| compound | space group | functional | result | experiment |
|---|---|---|---|---|
| NaCl-type HgTe | - | r2SCAN+rVV10 | G-modulus 19.2 GPa; modulus of elasticity 51.9 GPa; Poisson's coefficient ν 0.35; density 9.87 g/cm³; hydrostatic bulk modulus 58.6 GPa; AU 0.18 | HgTe (F-43m): shear modulus = 14.7 GPa, Young's modulus = 39.4 GPa (290 K, Hill average from single-crystal stiffnesses), Poisson's ratio = 0.344 (isotropic average of measured elastic constants), density = 8.17 g/cm³; HgTe (zincblende, F-43m): bulk modulus = 43 GPa |
| Ag2CuPd6 | C2/m, No. 12 | r²SCAN | ⟨q_Bader⟩(Pd) -0.09 e; ⟨q_Bader⟩(Cu) 0.30 e; ⟨q_Bader⟩(Ag) 0.12 e | - |
| NiCsF3 | R3m, No. 160 | r2SCAN+rVV10 | max. atomic spin moment ms 1.738 Bohr magnetons | NiCsF3 (P63/mmc): ordered moment = 2.26 μB (for Ni, neutron diffraction) |
| CaAgAu4 | F-43m | r²SCAN | Fermi-level density of states g(EF) in the presence of SOC 0.33 per eV per atom | - |
| CrBrCl2 | C2/m | r2SCAN+U+rVV10 | chromium site moment 2.77 Bohr magnetons; bromine site moment -0.05 Bohr magnetons | - |
| C24H36N2O6S2 | P-1, No. 2 | HSE | theoretical energy band gap 2.94 eV | - |
| NbTa4Zr | P-3m1, No. 164 | r²SCAN | Zr 4d PDOS at EF (states/eV/Zr atom) 1.22; Ta 5d PDOS at EF (states/eV/Ta atom) 1.17; Nb 4d PDOS at EF (states/eV/Nb atom) 1.20 | - |
| Ga3IrSr2 | P6_3/mmc, No. 194 | r²SCAN | average Bader volume of Sr 18.4 Å³; average Bader volume of Ir 27.0 Å³; average Bader volume of Ga 21.1 Å³ | - |
| RuNbGe | P-62m, No. 189 | r²SCAN | Re(ε) at 633 nm 12; absorptive part ε2 of the complex permittivity for 633 nm light 33 | - |
| Fe2Ni9Al | P4/mmm | r²SCAN | unscreened free-electron (Drude) plasma energy 4.95 eV; smallest principal Drude plasma energy ħω_p 4.60 eV; lowest plasmon energy 11.94 eV; Q_LSP (−ε′/ε″) at 633 nm 0.42; opaque-surface solar absorptance α_sol 32 %; daylight transmission at 10 nm thickness 16 % | - |
| Ga2Na2GeO6 | C2/m, No. 12 | r²SCAN | electron effective mass 0.36 m_e | - |
| Ni5Lu3O12 | Ia-3d, No. 230 | r2SCAN+U | ⟨q_Bader⟩(Lu) 2.25 e; ⟨q_Bader⟩(Ni) 1.48 e; ⟨q_Bader⟩(O) -1.18 e | - |
| PdNa2Cl4 | P4/ncc, No. 130 | r2SCAN shifted to the HSE06 gap | E_onset (direct absorption, α = 1/μm) 3.56 eV; theoretical onset–gap separation (E_onset − E_gap) 0.66 eV; E_onset (direct absorption, α = 10/μm) 4.91 eV; absorption coefficient at 589 nm from direct transitions 0.00 per μm; ideal PCE at 0.5 μm absorber thickness (direct transitions only) 1.1 % | - |
| RuTiCoO6 | P-31c, No. 163 | r2SCAN+U | Co 3d PDOS at EF (states/eV/Co atom) 0.41; Ti 3d PDOS at EF (states/eV/Ti atom) 0.046; Ru 4d PDOS at EF (states/eV/Ru atom) 0.69; O 2p PDOS at EF (states/eV/O atom) 0.23 | - |
| SnAu2Mg | P4/mmm, No. 123 | GGA-PBEsol | heat of formation -0.32 eV atom⁻¹ | - |
| SnLa6As2Te3 | C2/m, No. 12 | r2SCAN+rVV10 | C11 139 GPa; C12 19.1 GPa; C13 24.3 GPa; C22 106 GPa; C23 60.0 GPa; C33 98.3 GPa | - |